Hg2Tl6Sb (space group P-62m) | DFT-r2SCAN | real part of the dielectric constant at a wavelength of 633 nm -5.0 | ε″(633 nm) 33
LiAg₂CuBr₄ (space group Pmn2₁) | DFT-HSE06 | calculated energy band gap 2.7 eV
wurtzite GaN (space group P63mc), Fe on Ga's site next to In on Ga's site | DFT-HSE06 | pairing energy (positive if bound) for p-type limit, EF = Ev 0.07 eV | pairing energy (positive if bound) for EF = Ev + Eg/2 0.02 eV | pairing energy (positive if bound) for n-type limit, EF = Ec 0.02 eV | pairing energy (positive if bound) for neutral defects 0.02 eV
AlAsO₄ (space group C222₁), ε_biax = -3% in the (001) plane, all other strains zero | DFT-HSE06 | avg. NN distance rNN 1.687 Å | shortest O nearest-neighbour distance 1.675 Å | maximum distance from O to its first-shell neighbors 1.747 Å
amorphous La2O3, V on La's site, mean over sites | DFT-HSE06 (remark: this method missed its lab check; a learned potential made the glass) | 0 → +1 charge transition level above the valence band top, atoms fixed in the relaxed structure of charge state 0 1.81 eV | vertical (Franck–Condon) 0 → +1 transition level below the CBM 2.95 eV | -1 → 0 charge transition level above the valence band top, atoms fixed in the relaxed structure of charge state -1 2.36 eV | vertical (Franck–Condon) -1 → 0 transition level below the CBM 2.39 eV
P6/mmm LaGa₂ (10-12) deposited on P-4m2 InGaP₂ (100) [zincblende (110)] | r2SCAN+rVV10 (remark: this method failed a lab check: work of separation) | work of separation W_sep 1.70 J/m^2
BaH2S8 (space group P-1) | r2SCAN+rVV10 | ΔE_hull 76 meV atom⁻¹ | atomization energy per atom 3.32 eV per atom | density 2.61 g/cm3
PbCl2-type BaI₂ | DFT-HSE06 | atomic volume 43 Å³/atom; vs experiment: volume 42.18 Å³/atom (diffraction)
HgCl₂ (space group Pnma) | r2SCAN+rVV10 | calculated energy band gap 3.2 eV; vs experiment: band gap 4.4 eV
BaPr2NiO5 (space group Immm) | r2SCAN+U (remark: 4f moments left out) | highest magnetic moment on any atom 1.62 Bohr magnetons | magnetization 0.00 T | E(lowest non-FM order) − E(FM) -50 meV per magnetic atom
Ta₂W₂O₁₁ (space group C2) | DFT-r2SCAN | distance between the nearest tungsten and oxygen atoms 1.79 Å | distance between the nearest tantalum and oxygen atoms 1.81 Å
BaAg₂GeTe₃S (space group P1) | r2SCAN+rVV10 | bulk modulus B0 30 GPa
Cs₂KUBr₆ (space group Fm-3m) | r2SCAN+U | ΔE_hull 29 meV atom⁻¹ | density 3.92 g/cm3
RhRuTe₆ (space group P-1) | r2SCAN+rVV10 | ⟨q_Bader⟩(Rh) -0.25 e | ⟨q_Bader⟩(Ru) -0.10 e | ⟨q_Bader⟩(Te) 0.06 e
C₁₂Cl₈N₄S₂ (space group C2/m) | r2SCAN+D3(BJ) | atomic volume 17 Å³/atom
SrSnSb (space group Cmcm) | r2SCAN+rVV10 | imaginary part of the dielectric constant due to interband transitions at 3 eV 16 | imaginary part of the dielectric constant due to interband transitions at 5 eV 5.9
Mg3PdAu5Zn3 (space group Imm2), +1.5% uniaxial strain along [100], other dimensions held | DFT-r2SCAN | mean density of states in a window of roughly ±0.4 eV centred on EF 0.251 states/eV per atom | strain energy 2.023 meV atom⁻¹ | applied uniaxial stress (σ > 0 for tension) 2.490 GPa
Sr₂ZnSn₃ (space group P6₃/mmc) | DFT-r2SCAN | principal EFG component Vzz at the Sr site 1.45 ×10²¹ V/m² | asymmetry parameter of the electric field gradient at Sr 0.00 | Sr quadrupolar coupling constant CQ (absolute value) 10.7 MHz | highest zero-field quadrupole resonance frequency of the Sr nuclei 1.78 MHz | principal EFG component Vzz at the Zn site 9.42 ×10²¹ V/m² | asymmetry parameter of the electric field gradient at Zn 0.00
chalcopyrite CuGaSe₂, Cu-on-Ga antisite defect | DD-RSH-CAM | PL FWHM (300 K, hole capture, initial charge -2) 0.22 eV
Cu₂WO₅ (space group C2/m) | Boltzmann equation in r2SCAN+U | relative contribution of phonon coherences to the lattice thermal conductivity at 300 K (BTE, r2SCAN+U) 24.27 % | average phonon linewidth-to-frequency ratio at 300 K from the Boltzmann transport equation with r2SCAN+U 5.22 %
Ni₄IrCu (space group C2/m) | DFT-r2SCAN | C11 389 GPa | C12 163 GPa | C13 136 GPa | C22 388 GPa | C23 129 GPa | C33 411 GPa
Y₃Co₇Cu₂ (space group R-3m) | DFT-r2SCAN | ⟨q_Bader⟩(Y) 1.55 e | ⟨q_Bader⟩(Co) -0.54 e | ⟨q_Bader⟩(Cu) -0.43 e
LaAu₃Sc₄O₁₂ (space group Im-3), conduction-band electrons | HSE06 with spin–orbit coupling | maximum power factor divided by relaxation time at 300 K 15 ×10¹⁰ W/(m K² s) | maximum power factor divided by relaxation time at 600 K 39 ×10¹⁰ W/(m K² s) | maximum power factor divided by relaxation time at 900 K 50 ×10¹⁰ W/(m K² s)
YbNiH3 (space group Pm-3m) | DFT-r2SCAN | CIE L* 61 | CIE a* -6 | CIE 1976 b* coordinate -8 | chroma C* 10